ZrTaV$_{4}$ in Pmma | PET-OMAD-S (machine-learned potential) | average volume per atom: 15.2 Å^3/atom
HfZrO4 in I41/a, holes | r²SCAN + spin-orbit coupling | 600 K Seebeck coefficient when doped to 1e+18 carriers per cubic centimeter: 865 μV/K | 600 K Seebeck coefficient when doped to 1e+19 carriers per cubic centimeter: 667 μV/K | 600 K Seebeck coefficient when doped to 1e+20 carriers per cubic centimeter: 468 μV/K | 600 K Seebeck coefficient when doped to 1e+21 carriers per cubic centimeter: 273 μV/K
MnNi$_{3}$Al$_{4}$ in P4/mmm | r2SCAN | optical absorption per unit volume of a small spherical particle in water between 400 and 700 nm: 20 μm²/μm³ | optical absorption per unit volume of a small spherical particle in water between 700 and 1350 nm: 7.1 μm²/μm³
Y$_{5}$P$_{4}$S(1 0 0) slab in I4/m, 8.8 Å film | LDA | work function φ: 3.72 eV
Cd$_{2}$ZnWO$_{6}$(0 1 0) slab in P2$_{1}$/c, 5.5 Å film | PBEsol | VBM depth below vacuum: 6.47 eV
Tl$_{4}$TmBi$_{3}$S$_{8}$ in R$\bar{3}$m | r²SCAN+rVV10 | conduction-band effective mass parallel to the ab plane: 0.21 mₑ | electron effective mass along the c axis: 0.20 mₑ
Ba2Sr5Ca4 in C2/m | r2SCAN | computed VBM–CBM gap: 0.00 eV
CsKB$_{2}$Br$_{8}$ in P$\bar{3}$ | r²SCAN+rVV10 shifted to the HSE06 gap | optical absorption edge at 1 μm⁻¹ (direct transitions only): 6.21 eV | computed onset energy in excess of the band gap E$_{g}$: 0.15 eV | optical absorption edge at 10 μm⁻¹ (direct transitions only): 6.34 eV | direct absorption coefficient at 589 nm: 0.00 per μm | ideal PCE at 0.5 μm absorber thickness (direct transitions only): 0.0 %
TaRh$_{2}$Zn in Fm$\bar{3}$m | r2SCAN | DOS within ~0.2 eV of E$_{F}$: 0.684 states/eV per atom | mean carrier speed at the Fermi energy: 3.237 10⁵ m/s | Drude ħω_p (rms average over x, y and z): 3.872 eV | (ρλ)_avg over directions: 12.34 10⁻¹⁶ Ω m²
Zn$_{7}$Sb$_{2}$O$_{12}$ in C2/c | r2SCAN | average net Bader charge per Zn atom: 1.35 e | average net Bader charge per Sb atom: 3.01 e | average net Bader charge per O atom: -1.29 e
La(CO3)(OH) in P212121, at 300 K | r2SCAN | frequency ω at which the normalized cumulative κ$_{L}$ reaches 50%: 55 1/cm
AgMnZrS4 in Imma | r2SCAN | band-gap shift per unit pressure: -34.7 meV/GPa | computed hydrostatic deformation potential of the gap (dE_g/dlnV): 2.38 eV | computed derivative of the smallest direct gap with respect to ln V: 1.93 eV | relative change in magnetic moment per unit volumetric strain, (dM/M)/(dV/V): 0.42 | bulk modulus: 68.6 GPa
full-Heusler Ni$_{2}$TiSn | vdW-DF2 | formation enthalpy: -0.27 eV atom⁻¹; vs experimental value: formation enthalpy -187 kJ/mol (298 K, direct reaction calorimetry)
Sr$_{2}$Ni(SeO$_{3}$)$_{3}$ in P$\bar{1}$ | r²SCAN+U | total magnetic moment per atom: 0.00 μB/atom
barium metavanadate in P2$_{1}$/c | r²SCAN shifted to the HSE06 gap | long-wavelength index of refraction: 2.22 | electronic dielectric constant: 4.94 | refractive index at a wavelength of 589 nm: 2.32 | optical anisotropy Δn in the long-wavelength limit: 0.106 | 589 nm birefringence: 0.151 | Abbe number V$_{d}$: 16
yttrium sesquisulfide in Pnma, $\mathrm{O_{S}}$ defect, site 4c at 0.27 0.25 0.19, in the growth that favours it most | r²SCAN with HSE06 band edges | E$_{form}$ at the VBM (q = +2): 1.23 eV | E$_{form}$ at the VBM (q = 0): 1.22 eV